elpasolite Cs2NaBiCl6 by r2SCAN+rVV10 -> εs 8.8
δ-Cd(IO3)2 by r2SCAN+D4 -> εs 10.0
K8 S3 Se1 (Pm-3m, cubic) by PBEsol -> εs 6.2
Al1 F4 Li1 (P21/c, monoclinic) by PBEsol -> εs 6.9
HfTiO4 (P2/c) by r2SCAN -> εs 37.5 [observed: HfTiO4 (alloy, Pbcn): static permittivity 33 (293 K, dielectric measurement at 1 kHz)]
Ca1 O3 Ti1 (P4mm, tetragonal), same cell size and shape as PbTiO3 by PBE -> εs 20.1 [observed: unstrained Ca1 O3 Ti1 (Pnma): static permittivity 175 (ceramic, microwave frequency)]
Ge1 N2 O1 Si1 (P21, monoclinic), biaxial ε∥ = -1.5%, (010) plane by PBEsol -> εs 6.8
BN (F-43m), +2% biaxial strain in the (001) plane by PBE+D4 -> εs 7.1 [observed: unstrained BN (cubic, F-43m): static permittivity 7.1 (300 K, IR reflectivity)]
Cu1 In3 S6 Tl2 (R3m, rhombohedral) by r2SCAN -> εs 38.5
RbVTeO6 (P41) by r2SCAN -> εs 25.3
Na3Ti2Si2O8(PO4) (Cc) by r2SCAN -> εs 12.3
Y2Zr3O9 (P1) by r2SCAN -> εs 25.5
N1 Na1 Se1 Zr1 (Pmmn, orthorhombic) by r2SCAN+rVV10 -> εs 20.1
KAlF4 (Pnma) by r2SCAN -> εs 5.0
Al1 Ga1 P2 (Pmn21, orthorhombic), biaxial ε∥ = +3%, (001) plane by PBEsol (remark: doubtful) -> εs 12.0
Bi1 Cl6 Cs2 K1 (R-3, rhombohedral) by r2SCAN+rVV10 -> εs 8.0
rock salt BaS (Fm-3m, cubic), uniaxial [001] strain of -2% by PBEsol -> εs 14.5 [observed: unstrained BaS (Fm-3m): static permittivity 11.3]
ZnBe2Br6 (Pmm2) by r2SCAN+rVV10 -> εs 5.5
PaO(IO4) (P21) by r2SCAN -> εs 39.3
P1 Rh1 S4 (C2/m, monoclinic) by r2SCAN+D4 -> εs 10.2
Cs2 F6 Lu1 Rb1 (P21/c, monoclinic) by r2SCAN -> εs 8.6
rock salt MgS (Fm-3m, cubic), biaxial ε∥ = +1%, (001) plane by PBEsol -> εs 15.7 [observed: unstrained MgS (rock salt, Fm-3m): static permittivity 11]
LiVO3 (C2/m) by r2SCAN+rVV10 -> εs 15.0 [observed: LiVO3 (C2/c): static permittivity 20 (single crystal, along Z)]
TlCaBr3 (Cmcm) by r2SCAN+rVV10 -> εs 10.5